crystal & space group & case & functional & remark & result & measured \\
\hline
BeCdSi2P4 & I-4, tetragonal & - & HSE06 hybrid DFT & - & energy of formation -0.3 eV/atom & - \\
LiMn3(PO4)3 & C2/c, monoclinic & - & r2SCAN+U & - & other spins edge below the valence band top 1.27 eV; other spins edge above the conduction band bottom 2.35 eV & - \\
PtGeSeS2 & C2/m & electrons & r2SCAN+SOC & - & Seebeck coefficient at 300 K (doping 1e+18 per cm³) -382 μV/K; Seebeck coefficient at 300 K (doping 1e+19 per cm³) -194 μV/K; Seebeck coefficient at 300 K (doping 1e+20 per cm³) -62 μV/K; Seebeck coefficient at 300 K (doping 1e+21 per cm³) -47 μV/K & - \\
Ca2ThTeS3 & Amm2, orthorhombic & - & HSE06 hybrid DFT & doubtful: it includes the strain energy of another functional's geometry & energy of mixing from Ca2ThTe4 and Ca2ThS4 in the Cmmm structure 13.19 meV/atom & - \\
DyBi2O4Br(102) surface & P4/mmm, tetragonal & outermost layer O, subsurface O and Bi & r2SCAN meta-GGA & - & outer atoms move out from slab middle (O) -0.27 Å & - \\
4H-silicon carbide & P63mc, hexagonal & vanadium-on-Si substitution complexed with a P-on-Si substitution & HSE06 hybrid DFT & at or just beyond a band edge in HSE06 & transition level above valence band (0/-1) 3.22 eV; transition level below conduction band (0/-1) -0.08 eV & - \\
LaMg4In15 & P4/mmm, tetragonal & - & r2SCAN meta-GGA & - & electrons per atom (filled shells, In 5p) 2.1; band centre from the Fermi level (filled shells, In 5p) -3.29 eV & - \\
Nb9MoO25 & C2 & (001) surface, ending in half a plane of O over half a plane of O and Mo and, on the other side, ending in half a plane of O over Nb, O, half a plane of O and Nb & r2SCAN+U & - & mean surface energy 1.06 J/m²; mean tensile surface stress averaged over directions 2.0 N/m & - \\
Pb2MgTeO6 & R3, rhombohedral & - & r2SCAN meta-GGA & - & volume 13 Å³/atom & Pb2MgTeO6 (Fm-3m): volume 12.79 Å³/atom (diffraction) \\
antiperovskite La3AlC & - & - & r2SCAN meta-GGA & - & elastic constant (C11) 108 GPa; elastic constant (C12) 33.0 GPa; elastic constant (C44) 36.9 GPa & - \\
Ca2PtO4 & Cmmm, orthorhombic & free holes & HSE06+SOC & - & highest power factor over relaxation time (300 K) 11 ×10¹⁰ W/(m K² s); highest power factor over relaxation time (600 K) 25 ×10¹⁰ W/(m K² s); highest power factor over relaxation time (900 K) 33 ×10¹⁰ W/(m K² s) & - \\
Al2CS & P-4m2, tetragonal & - & GGA-PBEsol & without LO-TO splitting & top optical phonon 718 cm-1 & - \\
Pa3P4 & I-43d, cubic & - & r2SCAN meta-GGA & - & permittivity at 633 nm (ε1) 17; permittivity at 633 nm (ε2) 14 & - \\
half-Heusler YNiSb & - & - & r2SCAN+D4 & - & lattice constant a 6.311 Å & a = 6.312 Å (diffraction) \\
caesium zirconate (Cs2ZrO3) & Cmcm, orthorhombic & Sc-on-Zr substitution, substitution level 1/6 & r2SCAN+D3(BJ) & - & substitution energy 3.0 eV & - \\
cesium nickel tribromide (CsNiBr3) & P63/mmc, hexagonal & (10-11) surface plane, outermost layer 0.5 Br (out of 2 Br), subsurface half a layer of Ni, 1.5 Br (out of 2 Br) and CsBr, from the bulk band edges & r2SCAN+U+rVV10 & - & surface electron affinity 4.3 eV & - \\